* CaPd3O6 [Cmmm]: r2SCAN shear modulus 68.7 GPa, E-modulus 184 GPa, Poisson ratio 0.34, ρ_calc 6.50 g cm⁻³, bulk modulus under hydrostatic loading 184 GPa, A^U 0.85
* Al2 Rh3 Zn1 [P4/mmm, No. 123]: r2SCAN shear modulus 112 GPa, E-modulus 285 GPa, Poisson ratio 0.27, ρ_calc 8.97 g cm⁻³, bulk modulus under hydrostatic loading 209 GPa, A^U 0.04
* Ir1 O4 Ti1 [Pc, No. 7]: r2SCAN shear modulus 88.3 GPa, E-modulus 238 GPa, Poisson ratio 0.35, ρ_calc 7.93 g cm⁻³, bulk modulus under hydrostatic loading 257 GPa, A^U 1.6
* Ge2 Li4 Mg1 N6 Sr2 [C2/m, No. 12]: r2SCAN shear modulus 69 GPa, E-modulus 165 GPa
* HfAu2Zn [Fm-3m]: r2SCAN shear modulus 21 GPa, E-modulus 61 GPa
* Cu3 Sn1 [Cmcm, No. 63]: r2SCAN shear modulus 48 GPa, E-modulus 127 GPa [measured: shear modulus = 46.7 GPa (by the pulse-echo method), Young's modulus = 123.2 GPa (by the pulse-echo method)]
* C1 Cr1 In1 Sc2 [P4/mmm, No. 123]: r2SCAN shear modulus 83.3 GPa, E-modulus 198 GPa, Poisson ratio 0.19, ρ_calc 5.26 g cm⁻³, bulk modulus under hydrostatic loading 107 GPa, A^U 0.13
* MnCoNiIn [F-43m]: r2SCAN shear modulus 74.7 GPa, E-modulus 191 GPa, Poisson ratio 0.28, ρ_calc 8.80 g cm⁻³, bulk modulus under hydrostatic loading 145 GPa, A^U 1.1
* Ba4 F14 Zn3 [P-62m, No. 189]: r2SCAN shear modulus 26.9 GPa, E-modulus 71.7 GPa, Poisson ratio 0.33, ρ_calc 5.19 g cm⁻³, bulk modulus under hydrostatic loading 70.3 GPa, A^U 0.05
* BaGeTeO6 [P312]: r2SCAN shear modulus 49.5 GPa, E-modulus 129 GPa, Poisson ratio 0.30, ρ_calc 5.44 g cm⁻³, bulk modulus under hydrostatic loading 100 GPa, A^U 1.3
* Ge1 La1 Ni4 [Cmmm, No. 65]: r2SCAN shear modulus 53.9 GPa, E-modulus 144 GPa, Poisson ratio 0.33, ρ_calc 8.50 g cm⁻³, bulk modulus under hydrostatic loading 142 GPa, A^U 0.45
* C22H34Co2N2O20 [P-1, No. 2]: r2SCAN+rVV10 shear modulus 12.3 GPa, E-modulus 32.4 GPa, Poisson ratio 0.32, ρ_calc 1.84 g cm⁻³, bulk modulus under hydrostatic loading 21.4 GPa, A^U 4.2
* In1 Ir1 Sr2 [Amm2, No. 38]: r2SCAN shear modulus 16.9 GPa, E-modulus 44.1 GPa, Poisson ratio 0.30, ρ_calc 6.53 g cm⁻³, bulk modulus under hydrostatic loading 37.4 GPa, A^U 0.28
* Cu1 Pd1 Sc1 Y1 [F-43m, No. 216]: r2SCAN shear modulus 27.5 GPa, E-modulus 75.1 GPa, Poisson ratio 0.37, ρ_calc 6.52 g cm⁻³, bulk modulus under hydrostatic loading 94.7 GPa, A^U 0.08
* Co3Te2Se2 [C2/m]: r2SCAN shear modulus 43.7 GPa, E-modulus 109 GPa, Poisson ratio 0.25, ρ_calc 7.50 g cm⁻³, bulk modulus under hydrostatic loading 69.9 GPa, A^U 0.47
* As1 Cu3 Mg2 Mn1 Sb2 [Imm2, No. 44]: r2SCAN shear modulus 41 GPa, E-modulus 106 GPa
* ordered Ba0.2Ca0.8Au [P4/mmm, No. 123]: r2SCAN shear modulus 20.1 GPa, E-modulus 53.2 GPa, Poisson ratio 0.33, ρ_calc 8.55 g cm⁻³, bulk modulus under hydrostatic loading 51.0 GPa, A^U 0.05
* C3 N3 P2 Zr8 [P-3m1, No. 164]: r2SCAN shear modulus 142 GPa, E-modulus 349 GPa, Poisson ratio 0.22, ρ_calc 6.45 g cm⁻³, bulk modulus under hydrostatic loading 211 GPa, A^U 0.06
* Ir1 Si1 Y2 [Amm2, No. 38]: r2SCAN shear modulus 31.8 GPa, E-modulus 86.2 GPa, Poisson ratio 0.35, ρ_calc 7.52 g cm⁻³, bulk modulus under hydrostatic loading 97.4 GPa, A^U 1.0
* RbC3O3 (rubidium rhodizonate) [C2/m, No. 12]: r2SCAN shear modulus 9.4 GPa, E-modulus 25.1 GPa, Poisson ratio 0.33, ρ_calc 2.88 g cm⁻³, bulk modulus under hydrostatic loading 19.6 GPa, A^U 6.7
* Bi2 Ga1 Mn1 O6 [P1, No. 1]: r2SCAN+U shear modulus 50.4 GPa, E-modulus 130 GPa, Poisson ratio 0.29, ρ_calc 8.54 g cm⁻³, bulk modulus under hydrostatic loading 94.1 GPa, A^U 1.7
* Mn1 Pt6 Sb1 [P4/mmm, No. 123]: r2SCAN shear modulus 66.0 GPa, E-modulus 180 GPa, Poisson ratio 0.36, ρ_calc 17.7 g cm⁻³, bulk modulus under hydrostatic loading 218 GPa, A^U 0.13
* ThMn2Ni3 [Cmmm]: r2SCAN shear modulus 60 GPa, E-modulus 156 GPa
* PtSi15C16 [Cm]: r2SCAN shear modulus 168 GPa, E-modulus 403 GPa
* Ba2 Ca2 F1 Sb2 [I4/mmm, No. 139]: r2SCAN+rVV10 shear modulus 25.3 GPa, E-modulus 62.6 GPa, Poisson ratio 0.24, ρ_calc 4.78 g cm⁻³, bulk modulus under hydrostatic loading 39.7 GPa, A^U 0.23
* B4 Co2 V1 [Immm, No. 71]: r2SCAN+rVV10 shear modulus 215 GPa, E-modulus 526 GPa
* Co2 Ni1 S6 [Pbca, No. 61]: r2SCAN shear modulus 66 GPa, E-modulus 164 GPa
* ScGeTe3 [R-3]: r2SCAN+rVV10 shear modulus 17 GPa, E-modulus 43 GPa
* Ba4 Ir3 O10 [Cmce, No. 64]: r2SCAN shear modulus 48 GPa, E-modulus 126 GPa
* PdTe (palladium monotelluride) [R3m, No. 160]: r2SCAN shear modulus 31.0 GPa, E-modulus 83.3 GPa, Poisson ratio 0.34, ρ_calc 8.55 g cm⁻³, bulk modulus under hydrostatic loading 88.5 GPa, A^U 0.13 [measured: PdTe (kotulskite, nickeline type, P63/mmc): density = 9.18 g/cm³]
* Al8 Rh1 Sc2 [P4/mmm, No. 123]: r2SCAN shear modulus 75.1 GPa, E-modulus 181 GPa, Poisson ratio 0.21, ρ_calc 3.64 g cm⁻³, bulk modulus under hydrostatic loading 103 GPa, A^U 0.06
* CoPd2Zn3 [P4/mmm]: PBEsol shear modulus 65 GPa, E-modulus 174 GPa